Computed values

When Sb substituting for S (4-fold site) in MgTa2S4 [Imm2] (1 in 20) is calculated with DFT-r2SCAN, the lattice constant a is 3.367 Å, the lattice constant b is 13.43 Å, the lattice constant c is 5.781 Å, the mean distance from the doped site to its 4 nearest neighbours is 2.772 Å and the change in volume per atom is 1.814 %.

When the Ru-Co-Al compound Ru2CoAl3 [P-3m1] is calculated with DFT-r2SCAN, the lattice constant a is 4.152 Å, the lattice constant c is 5.091 Å, the density is 7.471 g/cm³, the mean distance to the nearest neighbour is 2.514 Å and the shortest distance between two atoms is 2.501 Å.

When In3Al2PSb4 [R3m] (+2% biaxial strain in the (0001) plane) is calculated with DFT-r2SCAN, the lattice constant a is 4.527 Å, the lattice constant c is 53.69 Å, the density is 4.791 g/cm³, the mean distance to the nearest neighbour is 2.665 Å, the shortest distance from P to its first shell of neighbours is 2.365 Å and the longest distance from P to its first shell of neighbours is 2.708 Å.

In the lab, ZnBr2 (I41/acd) shows a = 11.434, c = 21.8 Å. We ran DFT-PBEsol on ZnBr2 [I41/acd] and found that its lattice constant a is 11.860 Å and its lattice constant c is 21.248 Å.

When Fe substituting for Co in CoV [Pm-3m] (1 in 16) is calculated with DFT-r2SCAN, the lattice constant a is 2.888 Å, the mean distance from the doped site to its 8 nearest neighbours is 2.497 Å and the change in volume per atom is -0.055 %.

As measured, MgF2 (P42/mnm) has a = 4.621, c = 3.05 Å (sellaite, rutile type, 291 K, X-ray diffraction). We ran DFT-r2SCAN on rutile MgF2 [P42/mnm] and found that its lattice constant a is 4.622 Å and its lattice constant c is 3.047 Å.

We ran DFT-r2SCAN on the Cu-Ag compound CuAg7 [Fm-3m] and found that its lattice constant a is 8.106 Å, its density is 10.21 g/cm³, its mean distance to the nearest neighbour is 2.866 Å, its shortest distance from Ag to its first shell of neighbours is 2.866 Å and its longest distance from Ag to its first shell of neighbours is 2.866 Å.

Experimentally, Li2Se (Fm-3m) has a = 6.002 Å (antifluorite). When antifluorite lithium selenide is calculated with optB88-vdW, the lattice constant a is 5.991 Å.

When PdZn2 [P-3m1] is calculated with DFT-r2SCAN, the lattice constant a is 2.826 Å, the lattice constant c is 6.266 Å, the density is 9.086 g/cm³ and the mean distance to the nearest neighbour is 2.619 Å.

We ran HSE06+D3 on the hafnium platinum sulfide HfPt3S8 [C2/m] and found that its lattice constant a is 11.51 Å, its lattice constant b is 7.012 Å, its lattice constant c is 8.354 Å, its density is 6.929 g/cm³, its mean distance to the nearest neighbour is 2.392 Å and its β of the conventional cell is 133.5 °.

When Y3AgPd2Si2Ge [Amm2] (+3% uniaxial strain along [100]) is calculated with DFT-r2SCAN, the lattice constant a is 4.273 Å, the lattice constant b is 11.80 Å, the lattice constant c is 6.951 Å, the density is 6.788 g/cm³, the mean distance to the nearest neighbour is 2.708 Å and the shortest distance from Ag to its first shell of neighbours is 2.718 Å.

When ScTaO4 [Cmmm] is calculated with DFT-PBEsol, the lattice constant a is 6.660 Å, the lattice constant b is 6.852 Å, the lattice constant c is 3.112 Å, the density is 6.780 g/cm³, the mean distance to the nearest neighbour is 1.997 Å and the shortest distance from Sc to its first shell of neighbours is 2.074 Å.

When the potassium gallium tin selenide KGaSnSe4 [I222] is calculated with HSEsol, the lattice constant a is 6.404 Å, the lattice constant b is 8.216 Å and the lattice constant c is 8.199 Å.

When the chromium nitride Cr3N [P6_322] is calculated with DFT-r2SCAN, the lattice constant a is 4.633 Å, the lattice constant c is 4.306 Å, the density is 7.055 g/cm³, the mean distance to the nearest neighbour is 1.904 Å, the shortest distance from Cr to its first shell of neighbours is 1.904 Å and the longest distance from Cr to its first shell of neighbours is 1.904 Å.

When CsRbNa2SeTe [P4mm] is calculated with DFT-r2SCAN, the lattice constant a is 5.078 Å, the lattice constant c is 8.315 Å, the density is 3.647 g/cm³, the mean distance to the nearest neighbour is 3.253 Å, the mean distance from Rb to its 9 nearest neighbours is 3.854 Å and the mean distance from Cs to its 9 nearest neighbours is 3.752 Å.

As measured, Ca2B2SiO7 (P-421m) has a = 7.125, c = 4.818 Å (diffraction). We ran DFT-HSE06 on okayamalite (Ca2B2SiO7) and found that its lattice constant a is 7.096 Å and its lattice constant c is 4.817 Å.